triclinic C51H33Cl3O4S4 (P1), P = 2 GPa; r²SCAN+D3(BJ)-ATM (remark: doubtful: the cell isn't fully relaxed); volume 9.7 Å³/atom [experiment: C51H33Cl3O4S4 (P1) at ambient pressure: volume 11.00 Å³/atom (150 K, diffraction)]